According to r²SCAN, TaFeSb (space group Pnma) has a D_calc of 11.68 g/cc, a formation energy ΔEcp relative to the most competing phases of 347 meV/atom, a cohesive energy of 4.90 eV atom⁻¹ and a density of states at the Fermi energy of 0.48 per eV per atom.
Experiment gives TaRbO3 (C2/m) a volume of 16.53 Å³/atom (diffraction). According to r²SCAN, orthorhombic TaRbO3 (space group Amm2) has an average volume per atom of 13 Å^3/atom.
At the r²SCAN+rVV10 level, monoclinic Mo4S5Se3 (space group Pm) (ordered, space group Pm, 25% unlike pairs) (remark: doubtful: it includes the strain energy of another functional's geometry) shows an energy per atom referenced to the Pm-ordered phase with 50% unlike pairs of 4.669 meV/atom.
According to an optimally tuned hybrid with spin-orbit coupling, orthorhombic MoCs2Se4 (space group Pnma) has a calculated energy band gap of 2.4 eV.
According to PBEsol+DMFT at 600 K, tetragonal V4CaSr3O12 (space group I4/mmm) (double counting: following, kelvin: 600) has a magnetic-ion character at the poorer band edge in DMFT, set to 0 if gapless or if a wide band determines the gap of 0.0 %.
At the r²SCAN level, cubic TaLi3O4 (space group I-43m) shows a D_calc of 5.95 g/cc, a formation energy ΔEcp relative to the most competing phases of -25 meV/atom and a cohesive energy of 5.72 eV atom⁻¹.
According to r²SCAN, tetragonal ThGdCN (space group P4/mmm) has an average volume per atom of 17 Å^3/atom.
According to r²SCAN, orthorhombic CaLiN (space group Pnma) has a static dielectric constant ε0 of 12.
At the r²SCAN level, MgAuIn (space group Pnma) shows a net magnetic moment μ of 0.0 μB per atom.
According to r²SCAN, tetragonal CrNa4H5 (space group P4/nmm) has a D_calc of 1.78 g/cc, a cohesive energy of 2.05 eV atom⁻¹ and a density of states at the Fermi energy of 0.06 per eV per atom.
At the PET-MAD-S 1.6 (machine-learned potential) level, tetragonal Mo2GeSi3 (space group P4mm) shows a shear modulus (VRH average) of 170.9 GPa, a VRH-averaged elastic modulus E of 390.5 GPa, an elastic constant C11 of 354.7 GPa, an elastic constant C12 of 104.2 GPa, an elastic constant C13 of 69.04 GPa and an elastic constant C33 of 447.6 GPa.
In experiments on CrO3 (Ama2), the volume is 14.71 Å³/atom (diffraction) and the formation enthalpy is -589.5 kJ/mol (orthorhombic, 298 K). According to PBEsol, orthorhombic CrO3 (space group Ama2) (compare: mixture) has a V0 (PBEsol) of 16.00 Å^3/atom and a PBEsol formation energy of -1.632 eV atom⁻¹.
At the rev-vdW-DF2 level, a nanosheet of rhombohedral Ge2C3 (space group R3m) (1-layer) (remark: doubtful) shows a cleavage energy Ecl of 0.5 J/m².
At the r²SCAN level, rhombohedral OsAlPb2O6 (space group R-3) shows a saturation magnetization of 0.00 T and a lowest energy among non-FM spin configurations, referenced to FM of -83 meV per magnetic atom.
At the MACE-MPA-0 (machine-learned potential) level, ScSe (space group Fm-3m) (on the lattice of ScS) shows a shear modulus (VRH average) of 68.34 GPa, a VRH-averaged elastic modulus E of 179.9 GPa, an elastic constant C11 of 390.1 GPa, an elastic constant C12 of 49.32 GPa, an elastic constant C44 of 33.01 GPa and a Poisson's ratio (Hill) of 0.316.
According to r²SCAN, SrTaO2N (space group Ima2) has a D_calc of 7.88 g/cc, a formation energy ΔEcp relative to the most competing phases of -33 meV/atom and a cohesive energy of 6.72 eV atom⁻¹.
In experiments on ZnTe (F-43m) at ambient pressure, the bulk modulus is 51 GPa. According to PBEsol, ZnTe (space group F-43m) (at 1.5 GPa) has a B0 of 58 GPa.
According to r²SCAN+SOC, hexagonal RuMoNbC (space group P-6m2) has a DOS near EF (about ±0.2 eV) of 0.582 states/eV per atom.
Experimentally, WMgO4 (P2/c) has a volume of 10.98 Å³/atom (diffraction). At the r²SCAN level, monoclinic WMgO4 shows an average volume per atom of 11 Å^3/atom.
According to r²SCAN, K2(IO3)(NO3) (space group R3) has a D_calc of 2.93 g/cc, a formation energy ΔEcp relative to the most competing phases of 58 meV/atom and a cohesive energy of 3.45 eV atom⁻¹.
According to PBEsol, fluorite-type CoSi2 (space group Fm-3m) (under uniaxial strain of -1% in the [110] direction) (remark: without LO-TO splitting) has a highest phonon wavenumber at q = 0 (without LO–TO splitting) of 348 cm⁻¹.
According to PBEsol, orthorhombic Ti2NdLiO6 (space group Pmc2_1) has a formation enthalpy of -3.1 eV atom⁻¹.
At the LDA level, tetragonal ZrH2 shows a DOS near EF (about ±0.2 eV) of 0.198 states/eV per atom, an average Fermi velocity of 4.428 10⁵ m/s, an isotropically averaged Drude plasma energy of 3.749 eV, a bare in-plane plasma frequency ωp,ab of 3.681 eV, a c-axis Drude plasma frequency of 3.882 eV and a ρ0λ averaged over transport directions of 19.12 10⁻¹⁶ Ω m².
According to r²SCAN, orthorhombic GaInSc2N4 (space group Cmmm) has an average volume per atom of 11 Å^3/atom.
At the HSE06 level, rhombohedral Sn2PbI6 (space group R-3m) shows a calculated energy band gap of 2.5 eV.
At the PBE level, tetragonal LuYP2O8 (space group I-4m2) shows an average volume per atom of 12 Å^3/atom.
At the r²SCAN level, BaUO3 (space group Pm-3m) shows a largest local moment of 1.62 Bohr magnetons, a saturation magnetization of 0.26 T and a lowest energy among non-FM spin configurations, referenced to FM of 7 meV per magnetic atom.
In experiments on CuTaN2 (R-3m), the band gap is 1.5 eV (delafossite, powder, diffuse reflectance). At the HSE06 level, delafossite CuTaN2 (space group R-3m) shows a calculated energy band gap of 1.5 eV.
According to r²SCAN, monoclinic Fe2BiAcO6 (space group Cm) has a D_calc of 8.40 g/cc, a formation energy ΔEcp relative to the most competing phases of 5 meV/atom and a cohesive energy of 5.35 eV atom⁻¹.
According to LDA, a nanosheet of delta-GaSe (1-layer) has a cleavage energy Ecl of 0.1 J/m².
At the r²SCAN, from the optical spectrum level, MgCuSn (space group P4/nmm) shows a conduction-electron plasma energy of 6.15 eV.
At the r²SCAN+U level, AgNiF3 (space group R-3c) shows an average volume per atom of 12 Å^3/atom.